With PBE+D3(BJ), we obtain for cadmium carbide (Cd$_2$C) [Fm$\bar{3}$m] a computed band-gap energy of 0.00 eV.

With r²SCAN, we obtain for the (211) surface of Ta2Si [I4/mcm] a work function φ of 4.39 eV.

With r²SCAN, we obtain for α-Mg$_3$Sb$_2$ (-0.5% uniaxial strain along [11-20]) a lowest zone-centre optic mode frequency (negative when imaginary) of 77.23 cm^-1.

Calculations on CsCl-type PdMg with RPBE (remark: doubtful) yield a Fermi-surface average of v$_F$ of 6.307 10⁵ m/s.

Calculations on wurtzite GaN [P63mc] with GGA-PBE yield a static ε$_r$ of 10.9. Experiment gives it a static permittivity of 9 (hexagonal, 298 K).

With PET-MAD-S 1.6 (machine-learned potential), we obtain for ordered Sn$_{0.125}$Si$_{0.375}$Ge$_{0.5}$ [P$\bar{4}$m2] (-0.8% uniaxial strain along [001]) a lowest zone-centre optic mode frequency (negative when imaginary) of 60.43 cm^-1.

Calculations on sodium ruthenium oxide (NaRuO$_3$) [C2/m] with r2SCAN+rVV10 yield a volume per atom of 13.2 Å3/atom.

With HSE06 defect energies in mass action, we obtain for WSe$_2$:Ta ([Ta] = 10^19.4 cm⁻³, growth temperature 1100 °C, anion share 0.6) (remark: in holes, at the solubility limit) a log10 of the maximum achievable doping in cm⁻³ of 20.99.

With r²SCAN, we obtain for Ti2Nb2Ga [I4/mmm] a mass per unit volume of 6.82 g/cm^3, a cohesive energy per atom of 5.16 eV atom⁻¹ and a N(E$_F$) of 0.737 per eV per atom.

Calculations on zirconium tantalum carbide (ZrTa$_2$C$_3$) [Immm] with PET-OMAD-S (machine-learned potential) (remark: without LO-TO splitting) yield a maximum zone-center phonon frequency (no LO-TO splitting) of 644 cm^-1.

Calculations on FeOHF$_2$ [I4$_1$/amd] with r2SCAN+U yield a computed band-gap energy of 2.97 eV.

With HSE, we obtain for beryllium manganese telluride (Be$_3$MnTe$_4$) [I$\bar{4}$2m] a computed band-gap energy of 2.50 eV.

Calculations on TlY2CoO5 [Immm] with r²SCAN yield a net magnetic moment μ of 0.00 μB/atom.

Calculations on the (100) surface of gallium niobium oxide (GaNbO$_4$) [C2/m] (11.9 Å film) with GGA-PBEsol yield a nearest-neighbor distance averaged over all atoms of 1.890 Å, a vertical distance between the film's topmost and bottommost nuclei of 10.47 Å and a minimum distance between any two atoms of 1.782 Å.

Calculations on chromium fluoride (Cr$_2$F$_5$) [C2/c] with r²SCAN yield a mass per unit volume of 3.96 g/cm^3, an energy relative to the most stable decomposition products of 69 meV per atom, a cohesive energy per atom of 4.51 eV atom⁻¹ and a N(E$_F$) of 0.21 per eV per atom.

Calculations on wurtzite ZnTe [P63mc] (at 4.5 GPa) with LDA yield a volume per atom of 24.9 Å3/atom. In the lab, ZnTe (P63mc) at ambient pressure shows a volume of 27.59 Å³/atom (diffraction).